[HSE06] La2MoO6 (I-42m), La 3d5/2 core level: binding energy from the valence band top = 826.88 eV
[LDA] KPbP (P63mc), (11-20) surface, 8.3 Å film: surface ionization energy = 3.36 eV
[PBEsol] YSi₂ (P6/mmm, hexagonal): volume = 18.6 Å³ per atom [experiment: volume 17.53 Å³/atom (diffraction)]
[r2SCAN] InP, Hᵢ: metastable transition level above valence band (0/-1) = 0.75 eV
[r2SCAN+rVV10 with HSE06 band edges] SnSiSe₃ (P2₁/c, monoclinic), Sn(Se), site 4e at 0.51 0.72 0.81: zero phonon line (electron capture at charge 0) = 1.11 eV, relaxation energy (electron capture at charge 0) = 0.34 eV, mean phonon energy (electron capture at charge 0) = 22 meV, lower bound on the Huang Rhys factor (electron capture at charge 0) = 15.3, classical barrier to nonradiative capture (electron capture at charge 0) = 0.43 eV, emission peak if radiative (electron capture at charge 0) = 0.77 eV
[r2SCAN] BaCo₂Ge₂ (I4/mmm, tetragonal) (remark: The state that began with all its spins parallel has lost its moments, and lies 26 meV per spin above this order in r2SCAN, which is far less than parallel spins do in the model. So its spins don't follow the model, and none of these values can be relied on): Neel temperature = 236 K, mean field temperature = 358 K, Curie Weiss temperature = -441 K, fastest magnon speed = 120 km/s
[r2SCAN+rVV10 with HSE06 band edges] 1L-BiOBr supported on NbS₂ (remark: this method failed a lab check: a barrier's change between two contacts, against spectra): hole barrier = 1.771 eV
[r2SCAN] In₂Ga₇ (P3̄1m, trigonal): absorption of a small sphere in water (400 to 700 nm) = 5.0 μm²/μm³, absorption of a small sphere in water (700 to 1350 nm) = 1.9 μm²/μm³